Sr2CuO2ClBr (I4mm) by MACE-MPA-0 (machine-learned potential) => volume 20 Å³/atom
Ti2S4Br3Cl (P1) by HSE06+D3(BJ) => theoretical band gap 1.8 eV
film of AlAs(110) [F-43m] on ZrS3(001) [P2_1/m] by r2SCAN+rVV10 with HSE06 band edges => valence offset (film less substrate) 0.18 eV, conduction offset (film less substrate) 0.19 eV
ScAu8 (I4/mmm, no. 139), (301) facet by r2SCAN => surface energy 0.9 J/m2
ErFeAl (Amm2, no. 38) by r2SCAN+DMFT at 600 K with a fixed double counting, paramagnetic, with an assumed rate for phonons => resistivity at 600 K by DMFT 148 μΩ cm
K2PtC2 (P-3m1, no. 164) by r2SCAN => volume 24 Å³/atom
NaPuI4 (C2/m, no. 12) by r2SCAN+rVV10 shifted to the HSE06 gap => refractive index at 589 nm (at 24° from a) 1.94, refractive index at 589 nm (at 6° from b) 1.99, refractive index at 589 nm (at 34° from c) 2.02
Sc3AsN (Cmcm, no. 63) by r2SCAN => elastic constant (C44) 88.4 GPa, elastic constant (C55) 95.3 GPa, elastic constant (C66) 91.5 GPa
Nb4GeC2S (P-6m2) by r2SCAN => field gradient Vzz (Ge) -12.6 ×10²¹ V/m², field gradient's asymmetry (Ge) 0.00, quadrupole coupling size (Ge) 59.9 MHz, highest NQR line (Ge) 9.98 MHz, field gradient Vzz (C) 0.31 ×10²¹ V/m², field gradient's asymmetry (C) 0.00
Pd3PtAg2S6 (P-3m1, no. 164) by LMBJ (remark: doubtful) => hole mass (harmonic mean over directions) 1.707 m_e
VCrB2 (Amm2), at 10 GPa by HSE06 => lowest optical phonon at the zone centre (negative if imaginary) 292.9 cm⁻¹
YbClF (P4/nmm, no. 129) by r2SCAN => field gradient Vzz (Yb) 1.39 ×10²¹ V/m², field gradient's asymmetry (Yb) 0.00, field gradient Vzz (Cl) -2.01 ×10²¹ V/m², field gradient's asymmetry (Cl) 0.00, quadrupole coupling size (Cl) 3.97 MHz, highest NQR line (Cl) 1.98 MHz
WC-type TaN by r2SCAN => volume 11 Å³/atom; vs experiment: volume 10.78 Å³/atom (diffraction)
Sc3Au (Cmcm) by PBEsol => net moment 0.0 μB/atom
SiSe2 (Ibam, no. 72) by rev-vdW-DF2 (remark: doubtful: it relaxed to a cell whose proportions differ from the given one's by over 8%) => volume 28 Å³/atom; vs experiment: volume 28.25 Å³/atom (diffraction)
Dy2CoSi2 (C2/m) by r2SCAN (remark: 4f moments left out) => log moment slope with log volume 1.45, hydrostatic bulk modulus 101 GPa
film of NbIr(110) [P4/mmm] on HfO2(001) [P4_2/nmc] by r2SCAN+rVV10 with HSE06 band edges (remark: this method failed a lab check: a barrier's change between two metals on one substrate) => electron barrier 1.20 eV, hole barrier 5.10 eV
amorphous LaAlO3, Al vacancy, mean over sites, Fermi level at the valence band's top, against fcc Al by r2SCAN (remark: the same calculation in HSE06 failed its lab check; a learned potential made the glass) => formation energy (charge -1) 10.43 eV, formation energy (charge -2) 11.87 eV, formation energy (charge -3) 12.65 eV
CaTiF6 (Fm-3m, no. 225) by r2SCAN => density 2.40 g/cm³
ReOF4 (C2/c, no. 15), (20-1) facet, top layer F, then OF by r2SCAN+rVV10 => tensile surface stress averaged over directions 0.1 N/m
TaW2Co (Fm-3m, no. 225) by BEEF-vdW (remark: not the ground state) => volume 16 Å³/atom
Ca6HfSe6S2 (I4/mmm, no. 139) by HSE06 => mean electron mass 0.53 m_e
InAs1−xPx (x = 0.6875)/InxGa1−xAs (x = 0.375) interface, (001) orientation, at the in-plane lattice constant of InP by HSE06 + spin-orbit coupling => electron barrier from the first layer into the second -0.148 eV, hole barrier from the first layer into the second -0.271 eV, theoretical first layer's gap 1.020 eV, theoretical second layer's gap 0.602 eV
Ra3Mn2S6 (I4/mmm, no. 139) by r2SCAN+rVV10 => states at Fermi level with spin-orbit coupling 0.34 per eV per atom
C5H6N4 (P-1, no. 2) by HSE06 => theoretical band gap 4.0 eV
YAu2Al (Fm-3m, no. 225), at the lattice parameters of YAu2In by LDA => lowest optical phonon at the zone centre (negative if imaginary) 56.40 cm⁻¹
CdPtGeO5 (C2/c, no. 15), O interstitial (O_{i}) by r2SCAN with HSE06 band edges (remark: further charges may be stable) => transition level below conduction band (0/-2) 2.01 eV
Ca2SnS4 (Cmcm, no. 63), (010) facet by r2SCAN+rVV10 (remark: perhaps lowered by a distortion) => surface energy 0.5 J/m2
1T'-WTe2 (P2_1/m, no. 11) by r2SCAN+rVV10 => volume 26 Å³/atom
Sr2HfTcO6 (Fm-3m) by r2SCAN => mean spins with what they induce (Tc) 2.89 μB
Ta3B2P (P63/mmc) by r2SCAN => electrons per atom (filled shells, Ta 5d) 3.9, band centre from the Fermi level (filled shells, Ta 5d) -3.51 eV, electrons per atom (filled shells, B 2p) 2.6, band centre from the Fermi level (filled shells, B 2p) -3.31 eV, electrons per atom (filled shells, P 3p) 3.6, band centre from the Fermi level (filled shells, P 3p) -4.23 eV
NaLi6SbO6 (R-3m, no. 166) by r2SCAN => field gradient Vzz (O) 7.65 ×10²¹ V/m², field gradient's asymmetry (O) 0.30, quadrupole coupling size (O) 4.74 MHz, highest NQR line (O) 1.40 MHz